DFT results

At the r²SCAN level, Ga₆ZnMg (P4/mmm) shows a mean atoms-in-molecules (AIM) basin volume for Mg of 6.3 Å3, a mean atoms-in-molecules (AIM) basin volume for Zn of 15.2 Å3 and a mean atoms-in-molecules (AIM) basin volume for Ga of 19.6 Å3.
At the r2SCAN+rVV10 level, PtBa₆Sb₂ (P-62m) shows a calculated band gap of 0.00 eV.
At the HSE06 with r2SCAN's spin-orbit shift level, a MgAl₂S₄/MoSe₂ van der Waals heterostructure shows a calculated band gap of the bottom layer of 1.795 eV and a calculated band gap of the top layer of 3.018 eV.
At the r²SCAN level, Cd₃ZnZr₂Y₂ (I4mm) shows a theoretical density of 6.928 g cm⁻³, a mean NN distance of 3.032 Å, a lattice parameter a of 5.023 Å, a cell length c of 14.49 Å, a mean interatomic distance between zinc and its 9 nearest neighbouring atoms of 3.095 Å and a mean interatomic distance between cadmium and its 9 nearest neighbouring atoms of 3.137 Å.
According to PBEsol, IrRbCs₂Cl₆ (Fm-3m) has an E_form of -1.46 eV atom⁻¹.
Experimentally, YCd4O10B3 (Cm) has a volume of 11.94 Å³/atom (293 K, diffraction). According to r²SCAN, YCd₄O₁₀B₃ (Cm) has a V/N of 11.9 Å^3/atom.
At the r²SCAN level, Al₂Cu₃Ni₃ (Pmmm) shows an average partial charge on nickel by Bader partitioning of -0.80 e, an average partial charge on copper by Bader partitioning of -0.45 e and an average partial charge on aluminum by Bader partitioning of 1.87 e.
At the r²SCAN level, Co₂Y₆Te (Immm) shows a 4d-projected electron count per Y site in the occupied bands of 2.1, an yttrium 4d band centre (filled states only, Fermi level at zero) of -1.56 eV, a 3d-projected electron count per Co site in the occupied bands of 7.9, a cobalt 3d band centre (filled states only, Fermi level at zero) of -1.88 eV, a 5s-projected electron count per Te site in the occupied bands of 1.7 and a tellurium 5s band centre (filled states only, Fermi level at zero) of -12.77 eV.
According to the learned potential PET-MAD, at its own relaxed structure and not DFT's, TiSr₂SiO₆ (Pnma) has an equilibrium volume predicted by a machine-learned interatomic potential of 13.24 Å^3/atom, an E_f (MLIP energies, MLIP-relaxed geometries) of -3.280 eV atom⁻¹ and a MLIP energy above competing phases (MLIP-relaxed structures) of 100 meV per atom.
According to r²SCAN, La3Rh4Bi2Sb2 (P-3m1) has a shear modulus of elasticity of 13.9 GPa, a Young's modulus of 39.8 GPa, a Poisson's ratio (μ) of 0.43, a theoretical density of 9.29 g cm⁻³, a bulk modulus of 88.0 GPa and a universal anisotropy of 8.2.
At the HSE06 level, Sn on In's site in InGa3N4 (Cm) (remark: further charges may be stable) shows a donor level (+1/0) above Ev of 2.16 eV and a donor level (+1/0) below Ec of 0.02 eV.
According to r2SCAN+rVV10, K₆SbO₅Br (F-43m) has a 2p-projected electron count per O site in the occupied bands of 5.2, an O 2p-band center vs. VBM (occupied states) of -2.40 eV, a 4p-projected electron count per Br site in the occupied bands of 5.7 and a Br 4p-band center vs. VBM (occupied states) of -2.86 eV.